orthorhombic CaNbO₂N [Pmc2₁, #26] was studied in DFT-r2SCAN, where its ΔEf equals -2.54 eV per atom.
orthorhombic CuBiTe₃ [Cmc2₁, #36] was studied in DFT-PBEsol, where its ΔEf equals -0.06 eV per atom.
Within PBEsol+D3(BJ), monoclinic Al₂In [C2/m, #12] (remark: doubtful: it includes the strain energy of another functional's geometry) is found to have a ΔEf of 0.16 eV per atom.
Within DFT-r2SCAN, Co2ZnIn5 [P42/m] is found to have a ΔEf of -0.04 eV per atom.
Within DFT-r2SCAN, full-Heusler Co₂MnAl is found to have a ΔEf of -0.36 eV per atom. As measured, Co2MnAl (alloy, Pm-3m) has a formation enthalpy of -110.4 kJ/mol (298 K, high-temperature direct synthesis calorimetry).
Cu6Ga [R-3] was studied in DFT-r2SCAN, where its ΔEf equals 0.00 eV per atom.
Within DFT-r2SCAN, SrLa5F17 [P1] is found to have a ΔEf of -4.45 eV per atom.
BaAlBO4 [Cm] was studied in DFT-r2SCAN, where its ΔEf equals -3.09 eV per atom.
trigonal Cd₂Hg₄S₅Se [P3m1, #156] was studied in WC (remark: doubtful: it includes the strain energy of another functional's geometry), where its ΔEf equals -0.38 eV per atom.
Within DFT-PBE, tetragonal CsPb₂Br₅ is found to have a ΔEf of -1.17 eV per atom.
tetragonal MnFePtNi [P4mm, #99] was studied in DFT-r2SCAN (remark: not the ground state), where its ΔEf equals -0.26 eV per atom.
Rb2TaMnF6 [Fm-3m] was studied in DFT-HSE06, where its ΔEf equals -2.54 eV per atom.